| Crystal | Symmetry | Case | Functional | Calculated band gap [eV] | experiment |
|---|---|---|---|---|---|
| Sn₂PtCdO₆ | Cmmm | - | OFR2 | 0.00 | - |
| MgRb₄Cl₆ | R-3c | - | HSE06 hybrid DFT | 6.24 | - |
| Cs2NaAsS4 | C2/m | - | HSE06 hybrid DFT | 3.10 | - |
| ScSrGe | P4/nmm | - | r2SCAN meta-GGA | 0.00 | - |
| HfPbO₃ | R-3 | - | GW (G₀W₀@r²SCAN) | 4.33 | HfPbO3 (perovskite, Pbam): band gap = 3.4 eV (optical measurement) |
| LiGaTe2 | R-3m | - | MS1 | 0.00 | LiGaTe2 (I-42d): band gap = 2.41 eV |
| GaNaBr₂ | P4/mmm | - | r²SCAN+rVV10 | 1.47 | - |
| AlAsO₄ | Cmmm | - | HSE12 | 4.09 | - |
| Ta4GeP | P4/mcc | - | r2SCAN meta-GGA | 0.00 | - |
| corundum-type Mg4Ta2O9 | P-3c1 | on the r2SCAN structure | LC-ωPBE | 11.60 | - |
| Cd₂Pb₂S₃Se | R-3m | +2.4% shear strain between [1-100] and [0001] | TASK | 1.36 | - |
| Ca₃ZnZr₄As₈O₃₂ | I-42m | - | B3LYP | 5.83 | - |
| TiS₃ | P2₁/m | - | vdW-DF2 | 0.41 | band gap = 1.3 eV |
| MoRb₂F₆ | P-3m1 | - | DFT-LDA | 0.00 | - |
| Nb₄N₄S₃O | P1 | - | HSE06 hybrid DFT | 0.00 | - |
| Nb₂Ta₂Ti | I4/mmm | - | GGA-PBEsol | 0.00 | - |